{"compound": "Cs2NaFeF6", "space_group": "Fm-3m", "method": "r2SCAN+U", "energy above the convex hull [meV atom⁻¹]": 0.0, "mass density [g/cm3]": 4.59}
{"compound": "monoclinic Cs2NiPd3F12", "space_group": "C2/m, no. 12", "method": "r2SCAN+U", "cesium electric field gradient (V_zz) [×10²¹ V/m²]": -3.92, "asymmetry parameter of the electric field gradient at Cs": 0.07, "Cs quadrupolar coupling constant C_Q (absolute value) [MHz]": 0.325, "max. NQR freq. (Cs) [MHz]": 0.070, "nickel electric field gradient (V_zz) [×10²¹ V/m²]": -5.01, "asymmetry parameter of the electric field gradient at Ni": 0.13}
{"compound": "orthorhombic Sc2S2Se", "space_group": "Immm, no. 71", "method": "DFT (PBEsol)", "calculated width of the largest electronic gap close to E_F [eV]": 1.029, "calculated energy of the lowest unoccupied state relative to the highest occupied state [eV]": 1.029}
{"compound": "tetragonal HfNbMn2", "space_group": "I4/mmm, no. 139", "method": "DFT (r2SCAN)", "Hf 5d PDOS at E_F (states/eV/Hf atom)": 0.47, "Nb 4d PDOS at E_F (states/eV/Nb atom)": 0.70, "Mn 3d PDOS at E_F (states/eV/Mn atom)": 0.25}
{"compound": "Cd5TeSe4", "space_group": "P3m1", "method": "HSE06 + spin-orbit coupling", "intrinsic Seebeck coefficient along the a axis at room temperature [uV/K]": -304, "intrinsic Seebeck coefficient along the a axis at 600 K [uV/K]": -195, "intrinsic Seebeck coefficient along the a axis at 900 K [uV/K]": -158}
{"compound": "orthorhombic ordered W0.5Mo0.5Co", "space_group": "Cmmm, no. 65", "method": "DFT (r2SCAN)", "ΔE_f [eV per atom]": 0.18}
{"compound": "Zr2TiRh3", "space_group": "Immm", "method": "DFT (r2SCAN)", "remark": "metallic, and in good metals electrons carry most of the heat", "Pugh's ratio B/G": 2.85, "longitudinal wave speed c_L [km s⁻¹]": 5.51, "transverse elastic wave velocity v_t [km s⁻¹]": 2.69, "average acoustic velocity [km s⁻¹]": 3.03, "θ_D [K]": 350, "minimal lattice thermal conductivity (k_min) [W/(m K)]": 0.92}
{"compound": "monoclinic Sm(IO3)3", "space_group": "P21/c, no. 14", "method": "r2SCAN shifted to the HSE06 gap", "zero-frequency electronic refractive index": 1.96, "optical permittivity ε_opt": 3.83, "refractive index at 589 nm": 2.00, "long-wavelength refractive-index anisotropy": 0.095, "Δn at 589 nm": 0.104, "Abbe no.": 29}
{"compound": "orthorhombic CoMoTeO6", "space_group": "P21212, no. 18", "method": "r2SCAN+U+rVV10", "volume per atom [Å³/atom]": 12.8, "measured": "volume 12.94 Å³/atom (150 K, diffraction)"}
{"compound": "CuAlCOCl4", "space_group": "P-1", "method": "r2SCAN+rVV10", "energy above the convex hull [meV atom⁻¹]": 134, "crystal binding energy relative to isolated atoms [eV per atom]": 4.23, "mass density [g/cm3]": 2.39}
{"compound": "Pb4CdSTe4", "space_group": "C2/m", "system": "neutral Te vacancy (next to 3 Cd and 3 Pb), 30-atom cell", "method": "AM05", "calculated energy of the lowest unoccupied state relative to the highest occupied state [eV]": 0.115}
{"compound": "LaGaO3/LaAlO3, (001) orientation, at the in-plane lattice constant of NdGaO3", "method": "a dielectric-dependent hybrid + spin-orbit coupling", "valence band step from LaAlO3 to LaGaO3 [eV]": -0.185, "calculated E_g(LaGaO3) [eV]": 5.95, "calculated E_g(LaAlO3) [eV]": 5.44}
{"compound": "monoclinic Ba3V4O13", "space_group": "C2/c, no. 15", "method": "DFT (r2SCAN)", "E(VB) − E(VB−1) [eV]": 0.00}
{"compound": "tetragonal Cu2WTe4", "space_group": "I-42m, no. 121", "system": "p-type transport", "method": "r2SCAN + spin-orbit coupling", "remark": "The undoped crystal's own electrons and holes change the coefficient by 10 μV/K or more up to 10¹⁸ per cm³ at 600 K and up to 10¹⁹ at 900 K, and the second set's often at heavier doping and lower temperature too. Those values hang on the gap, and on giving electrons and holes the same relaxation time. r2SCAN usually makes a gap too narrow. HSE06 gives these bands a gap of 0.95 eV", "maximum power factor divided by relaxation time at room temperature [×10¹⁰ W/(m K² s)]": 7.3, "maximum power factor divided by relaxation time at 600 K [×10¹⁰ W/(m K² s)]": 19, "maximum power factor divided by relaxation time at 900 K [×10¹⁰ W/(m K² s)]": 34}
{"compound": "trigonal KAgPtF6", "space_group": "P-31c, no. 163", "method": "DFT (r2SCAN)", "number of electrons in occupied 3p states per K atom": 6.0, "centroid of the occupied K 3p PDOS (E_VBM = 0) [eV]": -11.04, "number of electrons in occupied 4d states per Ag atom": 9.9, "centroid of the occupied Ag 4d PDOS (E_VBM = 0) [eV]": -0.84, "number of electrons in occupied 5d states per Pt atom": 7.4, "centroid of the occupied Pt 5d PDOS (E_VBM = 0) [eV]": -3.42}
{"compound": "Ruddlesden–Popper BaLa2In2O7", "system": "vacancy on the O sublattice, site 8j at 0.31 0.31 0.29, in the growth that favours it most", "method": "r2SCAN with HSE06 band edges", "remark": "further charges may be stable", "E_f(q = +2, E_F = E_VBM) [eV]": -3.37, "E_f(q = +1, E_F = E_VBM) [eV]": -0.57, "E_f(q = 0, E_F = E_VBM) [eV]": 2.73}
{"compound": "wurtzite CdSe", "system": "+1.5% uniaxial strain along [11-20], other dimensions held", "method": "DFT (LDA)", "E_strain [meV atom⁻¹]": 1.486, "uniaxial stress σ (positive in tension) [GPa]": 1.143}
{"compound": "(010) orthorhombic AgInS2 surface", "system": "AgInS2-terminated, with AgInS2 beneath", "method": "DFT (r2SCAN)", "Δz of surface In (positive away from the slab center) [Å]": -0.49, "Δz of surface Ag (positive away from the slab center) [Å]": -0.63}
{"compound": "monoclinic La2OS2", "space_group": "P21/c, no. 14", "system": "at 300 K", "method": "DFT (r2SCAN)", "a-axis lattice thermal conductivity of a single 100 nm grain [W/(m K)]": 1.9, "κ_L along b in a single 100 nm grain [W/(m K)]": 2.5, "grain-interior phonon thermal conductivity parallel to c at 100 nm grain size [W/(m K)]": 2.2}
{"compound": "MnTaO4", "space_group": "P-1", "system": "at 600 K", "method": "r2SCAN+U", "percentage ratio of third-order to harmonic forces under classical thermal sampling": 20, "4ph percentage of the scattering rate of heat-carrying modes": 8, "Wigner coherence term as a percentage of total κ_L": 15}
{"compound": "Hf3Zr3FeSn2", "space_group": "P-62m", "method": "DFT (r2SCAN)", "DOS at the Fermi level (SOC included) [per eV per atom]": 0.76}
{"compound": "monoclinic ZnSiAsP", "space_group": "Cc, no. 9", "method": "DFT (r2SCAN)", "modulus of elasticity in shear [GPa]": 54.1, "E [GPa]": 134, "transverse contraction ratio": 0.24, "mass density [g/cm3]": 4.11, "bulk modulus (K) [GPa]": 85.0, "universal anisotropy factor A_U": 0.49}
{"compound": "tetragonal RbAg3Br4", "space_group": "I-42m, no. 121", "method": "r2SCAN+rVV10", "volume per atom [Å³/atom]": 28.5}
{"compound": "Ti2IrCu", "space_group": "P4/mmm", "method": "DFT (r2SCAN)", "plasma frequency [eV]": 3.80, "Fermi velocity v_F (rms) [×10⁵ m/s]": 2.98, "electrical resistivity times electron MFP [×10⁻¹⁶ Ω m²]": 11.8, "ω_p,min [eV]": 3.67, "ω_p,max [eV]": 4.03, "product of resistivity and electron mean free path along the most favourable axis [×10⁻¹⁶ Ω m²]": 10.9}